{"formula": "Ta4Ni3S16", "sg": "C2/m, no. 12", "xc": "r²SCAN+rVV10", "states at Fermi level with spin-orbit coupling [per eV per atom]": 0.17, "cohesive energy with spin-orbit coupling [eV/atom]": 4.90}
{"formula": "NbW3", "sg": "P4_2/mmc, no. 131", "xc": "HSE06", "lowest optical phonon at the zone centre (negative if imaginary) [cm⁻¹]": 105.2}
{"formula": "Li2Fe3(P2O7)2", "sg": "P2_1/c, no. 14", "xc": "r²SCAN+U", "gap slope with pressure [meV/GPa]": -29.4, "calculated gap slope with log volume [eV]": 2.37, "calculated least direct gap slope with log volume [eV]": 2.34, "log moment slope with log volume": 0.00, "hydrostatic bulk modulus [GPa]": 80.5}
{"formula": "Cu2SiTe2Se", "sg": "Cmc21", "xc": "r²SCAN shifted to the HSE06 gap", "refractive index at 589 nm (along a)": 3.56, "refractive index at 589 nm (along b)": 3.45, "refractive index at 589 nm (along c)": 3.13}
{"formula": "Y2N", "sg": "R-3m, no. 166", "xc": "r2SCAN", "largest atomic moment [μB]": 0.13, "magnetisation [T]": 0.00, "size of the spin polarisation at Fermi level [%]": 0.00, "lead of parallel spins over the best other order [meV per magnetic atom]": -14}
{"formula": "CdNbPt2", "sg": "P4/mmm, no. 123", "xc": "PET-OMAD-S (machine-learned potential)", "elastic constant C44 [GPa]": 73.94, "Poisson's ratio (Hill average)": 0.335, "longitudinal speed of sound in a polycrystal [km/s]": 4.028, "transverse speed of sound in a polycrystal [km/s]": 2.006, "elastic Debye temperature [K]": 263.8}
{"formula": "WC-type NbN", "measured": "volume 10.44 Å³/atom (diffraction)", "xc": "r2SCAN", "volume [Å³/atom]": 10.9}
{"formula": "La2Pd4Sn3Bi", "sg": "P-4m2, no. 115", "xc": "r2SCAN", "states at the Fermi level per eV per atom of its element (Bi 6p)": 0.32}
{"formula": "NaPrS2", "sg": "R-3m, no. 166", "xc": "HSE06", "remark": "4f levels left out", "calculated least direct gap [eV]": 3.66}
{"formula": "CoAg3Al3", "sg": "R3m, no. 160", "case": "neutral Ag vacancy defect (site 1 of 3), simulation box of 28 atoms", "xc": "PBEsol+DMFT", "largest lasting moment of a d shell in the paramagnet [μB]": 0.583, "largest instantaneous moment of a d shell [μB]": 1.500}
{"formula": "Cs2LiBiO3", "sg": "P213", "case": "(100) surface", "xc": "r2SCAN", "surface energy [J/m2]": 0.33}
{"formula": "NaTlBr3", "sg": "C2/c, no. 15", "xc": "r²SCAN+rVV10", "energy above hull [meV/atom]": 53, "cohesive energy [eV/atom]": 2.68, "density [g/cm³]": 4.92, "formation energy with spin-orbit coupling [eV/atom]": -1.071}
{"formula": "Na2Sb2(C2O4)F6", "sg": "C2/c", "xc": "r2SCAN", "formation energy [eV/atom]": -2.10}
{"formula": "Hf2ZrSe2Te4", "sg": "P3m1", "case": "neutral Se-on-Zr antisite, 36-atom cell", "xc": "r²SCAN+D3(BJ)", "mean outward shift of the defect site's first shell of neighbours [Å]": 0.037, "largest shift of a host atom [Å]": 0.182}
{"formula": "TiN/AlGaAs2 (110) Schottky junction", "xc": "r2SCAN", "interface energy [J/m²]": 1.75}
{"formula": "IrCu4Zn3", "sg": "Immm, no. 71", "xc": "r2SCAN", "states at Fermi level with spin-orbit coupling [per eV per atom]": 0.27, "cohesive energy with spin-orbit coupling [eV/atom]": 3.43}
{"formula": "Na2ZnCl4", "sg": "Pnma", "xc": "HSE06", "calculated band gap [eV]": 6.14}
{"formula": "Ca2GaVO6", "sg": "P2_1/c, no. 14", "case": "300 K", "xc": "r2SCAN", "cubic forces at classical thermal displacements percent of harmonic": 15, "four phonon percent of heat carrying phonons scattering": 9, "tunnelling percent of conductivity": 26}
{"formula": "HgReCl6", "sg": "C2", "xc": "r²SCAN+rVV10", "largest atomic moment [μB]": 1.75, "magnetisation [T]": 0.00, "lead of parallel spins over the best other order [meV per magnetic atom]": -40}
{"formula": "ordered Mg0.5Zn0.5SiP2", "sg": "I-4, no. 82", "case": "As substituting for P, substitution level 1/16", "xc": "MACE-MPA-0 (machine-learned potential)", "substitution energy [eV]": 0.29}
{"formula": "Ag2CuMnO4", "sg": "P2/m, no. 10", "xc": "r²SCAN+U shifted to the HSE06 gap", "calculated onset above band gap [eV]": 0.51, "onset of direct absorption at 10 per μm [eV]": 2.94, "direct absorption at 589 nm [per μm]": 0.13, "efficiency of an ideal solar cell 0.5 μm thick by direct absorption [%]": 14.6}
{"formula": "Sr2MgP2", "sg": "Cmc21", "case": "at 300 K", "xc": "r²SCAN+rVV10", "lattice thermal conductivity (a) [W/(m K)]": 4.8, "lattice thermal conductivity (b) [W/(m K)]": 2.7, "lattice thermal conductivity (c) [W/(m K)]": 3.4}
{"formula": "ordered Ba0.2Sr0.8Te", "sg": "I4/mmm, no. 139", "case": "300 K", "xc": "r²SCAN+rVV10", "median free path (heat carriers) [nm]": 29, "median speed (heat carriers) [km/s]": 1.7, "median lifetime (heat carriers) [ps]": 15}
{"formula": "BaAg3Ga", "sg": "Fmm2", "xc": "r2SCAN", "shear modulus [GPa]": 10.6, "Young's modulus [GPa]": 29.8, "Poisson ratio": 0.41, "density [g/cm³]": 7.31, "hydrostatic bulk modulus [GPa]": 55.3, "universal anisotropy index": 26}